Computed values

When HfV2 (C15 Laves (MgCu2 type), Fd-3m) is measured, the band gap is 0 eV (a metal, no gap). With r2SCAN, we obtain for HfV2 in I41/amd, no. 141 (no spin) a calculated bandgap of 0.0 eV.
Calculations on CsKCoO3 in P21/m with r2SCAN+U yield a volume of 20 A^3/atom.
Experiment gives CrCl3 (phase not stated) a formation enthalpy of -556.5 kJ/mol (298 K). Calculations on rhombohedral CrCl3 in R-3 with r2SCAN+rVV10 yield a heat of formation of -1.6 eV/atom.
With r2SCAN, we obtain for BaSrPt2C6 in P6mm, no. 183 a net magnetization of 0.0 Bohr magnetons per atom.
With HSE06, we obtain for Cs2Pb2S3 in Cm, no. 8 a calculated minimum direct energy gap of 2.73 eV.
Calculations on Pb4OSe3 in P21/m with r2SCAN+rVV10 yield a heat of formation of -0.8 eV/atom.
With r2SCAN, we obtain for UAl2Si2 in Cmmm a density of 6.55 g/cc, an energy above the lowest-energy combination of other phases of 178 meV per atom, a cohesive energy Ec of 4.48 eV/atom and a DOS at the Fermi level of 0.58 per eV per atom.
Experiment gives UNi2Si2 (I4/mmm) a volume of 15.01 Å³/atom (diffraction). With PBE, we obtain for UNi2Si2 in I4/mmm, no. 139 a volume of 15 A^3/atom.